First-principles data

At the r²SCAN level, TiMo (Pm-3m) shows a formation energy of -0.01 eV atom⁻¹.
According to r²SCAN, LiSi2BN4 (Pmc21) has a formation energy of -1.14 eV atom⁻¹.
At the r²SCAN level, Ga3Al2SiSb4 (P1) shows a formation energy of -0.13 eV atom⁻¹.
According to vdW-DF-cx, 2H-NbSe2 (P63/mmc) has a formation energy of -0.87 eV atom⁻¹.
According to r²SCAN, LiZn2BO4 (I-4) has a formation energy of -2.05 eV atom⁻¹.
At the r²SCAN level, U3ZrP2N4 (P-3m1) shows a formation energy of -1.61 eV atom⁻¹.
According to r²SCAN+rVV10, scandium oxyiodide (ScOI) (Pmmn) has a formation energy of -2.81 eV atom⁻¹.
According to r²SCAN+U, CuMnO2 (P42/mmc) has a formation energy of -1.33 eV atom⁻¹.
At the r²SCAN+D4 level, ZnSbO2Br (P4mm) shows a formation energy of -1.35 eV atom⁻¹.
According to LAK, BeHgS2 (R3m) has a formation energy of -0.47 eV atom⁻¹.
In the lab, BaSi2 (Pnma) shows a formation enthalpy of -140 kJ/mol (powder, Knudsen effusion vapour pressures). According to r²SCAN, BaSi2 (R-3m) has a formation energy of -0.29 eV atom⁻¹.
According to PET-OMAD-S (machine-learned potential), ordered W0.8Mo0.2 (R-3m) has a formation energy of 0.00 eV atom⁻¹.
According to HSE, Ba2PbHfO6 (R32) has a formation energy of -2.57 eV atom⁻¹.
According to r²SCAN, Li3YF6 (Pmn21) has a formation energy of -3.64 eV atom⁻¹.
According to r²SCAN, La2CuGaSi (Imm2) has a formation energy of -0.52 eV atom⁻¹.
At the r²SCAN+rVV10 level, CeAuSb (P63/mmc) shows a formation energy of -0.90 eV atom⁻¹.
According to revPBE, Ga2PSb (P3m1) (remark: doubtful: it includes the strain energy of another functional's geometry) has a formation energy of -0.18 eV atom⁻¹.
At the r²SCAN+rVV10 level, BaCdSbF (P4/nmm) shows a formation energy of -2.05 eV atom⁻¹.
According to r²SCAN, Cs2HgZrF6 (Fm-3m) has a formation energy of -3.21 eV atom⁻¹.
According to r²SCAN0, lithium hexafluorotantalate (LiTaF6) (R-3) has a formation energy of -3.58 eV atom⁻¹.
According to r²SCAN+U, Li5VOF5 (C2/m) has a formation energy of -2.90 eV atom⁻¹.
According to r²SCAN, Cu3Au-type Pt3In has a formation energy of -0.43 eV atom⁻¹.
At the PET-OMat-S (machine-learned potential) level, PdPt2Te3 (Cmc21) shows a formation energy of -0.28 eV atom⁻¹.
At the r²SCAN+rVV10 level, Fr2GeRnF6 (I4/mmm) shows a formation energy of -2.71 eV atom⁻¹.